GaSiSe3 in P-31m, no. 162 was studied in DFT-HSE06, where its high-frequency dielectric constant equals 8.07, its n equals 2.84, its linear birefringence equals 0.728, its reflectivity below the band gap equals 0.230 and its clamped-ion polarisability equals 19.3 Å³ per formula unit. GaCuIr in P-6m2, no. 187 was studied in DFT-r2SCAN, where its Cu quadrupolar asymmetry parameter η_Q equals 0.00, its Ga-site V_zz equals 7.42 ×10²¹ V/m² and its Ga quadrupolar asymmetry parameter η_Q equals 0.00. Within vdW-DF-cx, tetradymite-type Sb2Te2Se is found to have a magnetization M of 0.00 μB/atom. Tl2S5 in P212121, no. 19 was studied in r2SCAN+rVV10, where its volume equals 25.7 A^3/atom. When it is measured, the volume is 25.97 Å³/atom (diffraction). SrAl2C2 in P-3m1 was studied in DFT-PBEsol, where its elastic tensor component C13 equals 48.59 GPa, its elastic tensor component C33 equals 255.9 GPa, its elastic tensor component C44 equals 100.2 GPa, its VRH Poisson's ratio equals 0.165, its isotropic aggregate V_P equals 8.142 km/s and its polycrystalline transverse sound velocity equals 5.159 km/s. MgLiCsS2 in C2/m, no. 12 was studied in MACE-MPA-0 (machine-learned potential), where its volume equals 26.3 A^3/atom. Within DFT (LDA), TiY3O in Pm-3m, no. 221 is found to have an average DOS within approximately ±0.4 eV of the Fermi level of 1.248 states/eV per atom. Pd3Ge in P63/mmc, no. 194 was studied in r2SCAN+rVV10, where its volume equals 14.6 A^3/atom. Electrons in TiS3 in Cmcm was studied in HSE06 + SOC, where its maximum PF/τ at 300 K equals 6.0 ×10¹⁰ W/(m K² s), its maximum PF/τ at 600 K equals 16 ×10¹⁰ W/(m K² s) and its maximum PF/τ at 900 K equals 28 ×10¹⁰ W/(m K² s). Within the RPA on formation and cohesion (on r2SCAN's orbitals), AlZnHf in Imma, no. 74 is found to have an atomisation energy per atom within the random phase approximation (RPA) of 3.91 eV/atom and a RPA energy of formation ΔE_f of -0.35 eV/atom. Sn3GaN in Cmcm was studied in MACE-MPA-0 (machine-learned potential) (remark: doubtful: it relaxed to a cell whose proportions differ from the given one's by over 8%), where its volume equals 21.4 A^3/atom. Within r2SCAN+rVV10 with HSE06 band edges, a cubic YSb (100) contact to cubic MgO (100) (remark: this method failed a lab check: a barrier's change between two metals on one substrate) is found to have an n-type Schottky barrier height of 3.41 eV and a p-type Schottky barrier height of 3.29 eV. cubic Al (111) on a hexagonal Pt2B (0001) substrate was studied in r2SCAN+rVV10, where its work per unit area to separate the interface into two free surfaces equals 3.87 J/m², its smallest cross-interface atomic separation equals 2.45 Å and its work function of the film minus that of the substrate equals -1.30 eV. Within DFT-r2SCAN, Mo3Te4 in R-3 is found to have a total DOS at the Fermi energy calculated with SOC of 0.30 per eV per atom. Pa5LiSe8 in I-4, no. 82 was studied in DFT-r2SCAN, where its average partial charge on lithium by Bader partitioning equals 0.91 e, its average partial charge on protactinium by Bader partitioning equals 1.80 e and its average partial charge on selenium by Bader partitioning equals -1.24 e. Al3AgY2 in Cm, no. 8 was studied in DFT-r2SCAN, where its average partial charge on yttrium by Bader partitioning equals 1.55 e, its average partial charge on silver by Bader partitioning equals -1.82 e and its average partial charge on aluminum by Bader partitioning equals -0.43 e.